Computed values

formula	space group	case	functional	remark	result	lab value
NdThRu3Si3	P4/nmm, no. 129	-	DFT (r2SCAN)	-	shear modulus 66.7 GPa; Young's modulus 169 GPa	-
Si	Ia-3, no. 206	-	RPBE	-	volume 18.9 Å³ per atom	volume 18.26 Å³/atom (diffraction)
Ba3Cr2O8	R-3m, no. 166	-	DFT (r2SCAN)	the magnetic order is undecided	largest atomic moment 0.74 μB; magnetisation 0.11 T; lead of parallel spins over the best other order 0.0 meV per magnetic atom	-
BaIn4	I4/mmm, no. 139	-	DFT (r2SCAN)	-	resistivity at 300 K 28.2 μΩ cm	-
Tm2NiAs2	P63/mmc, no. 194	-	DFT (PBE)	-	volume 20.0 Å³ per atom	volume 19.85 Å³/atom (diffraction)
In2BP2As	Imm2, no. 44	-	PET-OMAD-S (machine-learned potential)	-	bulk modulus 78 GPa	-
CsMn4F12	R3, no. 146	-	DFT (PBE)	-	energy of formation -2.53 eV per atom	-
Cs2Y2W3O13	Cmcm, no. 63	spin-unpolarized	DFT (r2SCAN)	-	energy of formation -2.69 eV per atom	-
LiGe	I41/a	-	DFT (r2SCAN)	-	energy of formation -0.31 eV per atom	-
2H-WSSe	-	[0001]–[11-20] shear strain: +3.6%	PET-OMat-S+D3(BJ) (machine-learned potential)	-	energy relative to the unstrained cell 1.103 meV/atom; shear stress 0.504 GPa	-
TlCu2Br3	Cmcm, no. 63	-	DFT (PBE)	-	hole mass (harmonic mean over directions) 1.147 m_e	-
Pd4AgCdP	P4/mmm	-	DFT (PBEsol)	-	energy of formation -0.45 eV per atom	-
AgBiSBr2	Cmcm, no. 63	-	r²SCAN+D4	-	theoretical band gap 0.78 eV	-
YSc2N3	Immm, no. 71	-	WC	-	volume 12.2 Å³ per atom	-
L12 AuPd3	Pm-3m	-	DFT (PBEsol)	-	density 14.18 g/cm³; mean distance to the nearest neighbour 2.775 Å; lattice constant a 3.925 Å; mean distance from the Pd site to its 12 nearest neighbours 2.775 Å	-
Cd2Hg6SeSTe6	R3m	-	Stillinger-Weber (force field)	-	bulk modulus 46 GPa	-
CaZn2N2	P-3m1, no. 164	-	hybrid DFT (HSE06)	-	theoretical band gap 1.89 eV	band gap 1.8 eV (trigonal P-3m1, powder, 300 K, diffuse reflectance)
BaGaGe	P-6m2, no. 187	-	the RPA on formation and cohesion (on PBEsol's orbitals)	-	formation energy by the RPA -0.61 eV per atom; cohesive energy by the RPA 3.30 eV per atom	-
CsCl-type Mg0.5Hg0.5	-	-	PET-OMAD-S (machine-learned potential)	-	bulk modulus 52 GPa	-
IrTe2I	Pca21, no. 29	-	r²SCAN+D4	-	density 8.60 g/cm³	-
WMoC	P3m1, no. 156	-	DFT (r2SCAN)	-	lowest optical phonon at the zone centre (negative if imaginary) 160.9 cm⁻¹; resistivity from phonons at 300 K (in the basal plane) 17.13 μΩ cm; resistivity from phonons at 300 K (along c) 10.01 μΩ cm; electron-phonon coupling constant λ 0.560; electrons' mean free path at 300 K 5.827 nm	-
AlSb	F-43m	-	DFT (PBE)	doubtful	static permittivity 13.3	static permittivity 11 (300 K)
RbClO3	R3m, no. 160	-	hybrid DFT (HSE06)	-	theoretical least direct gap 6.66 eV	-
CsPb2F6	Fm-3m, no. 225	-	DFT (r2SCAN)	-	density 5.47 g/cm³; energy above competing phases 120 meV/atom; cohesive energy 3.77 eV/atom; states at Fermi level 0.16 per eV per atom	-